Computed values

Formula & Space group & System & Method & Result & experiment \\
\hline
tetragonal Ge1 Ni1 P4 Si2 & I-42m & - & DFT-r2SCAN & cell volume per atom 17.8 Å^3/atom & - \\
CaAl2Si2-type BaCd$_2$As$_2$ & - & - & HSE06 with spin-orbit coupling & calculated E$_{gap}$ 0.81 eV & band gap = 0.4 eV (CaAl2Si2-type trigonal, ceramic, four-probe electrical resistivity versus temperature) \\
rhombohedral Ge1 N2 Zn1 & R-3m & - & PBE+D3(BJ) & calculated min. direct gap 0.941 eV & Ge1 N2 Zn1 (beta-NaFeO2-type orthorhombic, Pna21): band gap = 3.4 eV (powder, UV-vis diffuse reflectance) \\
orthorhombic Br2 O2 Pb3 & Pnma & - & r2SCAN+rVV10, averaged at 300 K & mean hole effective mass m$_h$* 3.44 mₑ & - \\
triclinic Cu2 Ni1 O3 & P-1 & - & DFT-r2SCAN & ΔE$_f$ -0.85 eV/atom & - \\
monoclinic B1 Be6 Nb1 O10 & P2 & - & DFT-r2SCAN & ΔE$_f$ -2.86 eV/atom & - \\
monoclinic Al4 Ca2 Se7 Te1 & Pm & - & DFT-r2SCAN & ΔE$_f$ -1.33 eV/atom & - \\
orthorhombic In1 K1 O1 Se1 & Pmm2 & - & PBE+D3 & calculated E$_{gap}$ 0.00 eV & - \\
tetragonal O2 Os1 & P4$_2$/mnm & - & DFT-PBEsol & cell volume per atom 10.6 Å^3/atom & volume = 10.75 Å³/atom (diffraction) \\
γ-TiAl & - & - & DFT-r2SCAN & mean density of states in a window of roughly ±0.2 eV centred on E$_F$ 0.780 states/eV per atom; average Fermi velocity 4.153 10⁵ m/s; direction-averaged ω$_p$ 4.991 eV; Drude plasma frequency for light polarized in the basal plane 5.176 eV; Drude plasma energy ħω_p along the c axis 4.599 eV; bulk resistivity × MFP, directional mean 9.138 10⁻¹⁶ Ω m² & - \\
hexagonal La1 Se2 Tl1 & P6$_3$/mmc & - & r2SCAN+rVV10 & effective mass of electrons 1.16 mₑ & - \\
orthorhombic Be1 Hf1 & Cmcm & - & DFT-r2SCAN & calculated E$_{gap}$ 0.00 eV & - \\
spinel MgFe$_2$O$_4$ & - & - & r2SCAN+U & ρ 4.38 g/cm3; energy above the lowest-energy combination of other phases 39 meV atom⁻¹ & density = 4.52 g/cm³ (cubic) \\
tetragonal Cu3 Ga10 Tl2 & I4/mmm & - & DFT-r2SCAN & ω$_{log}$ (r2SCAN) 8.4 meV; intrinsic London penetration depth calculated with r²SCAN 37 nm; coherence length ξ of the defect-free superconductor calculated with the r2SCAN functional 316 nm; superconducting gap variation over the Fermi surface (r2SCAN) 45 %; r2SCAN product λ⟨ω²⟩ of EPC constant and mean square phonon frequency 110 meV² & - \\
S2 W1 & - & two-dimensional (2D) nanosheet, uniaxially strained in-plane by +3.2%, normal to a shortest lattice vector & Stillinger-Weber (force field) & lowest zone-center optical phonon frequency (negative if imaginary) 274.5 1/cm & - \\
Rb3Lu(PO4)2 & P-3 & - & DFT-r2SCAN & cell volume per atom 15.8 Å^3/atom & - \\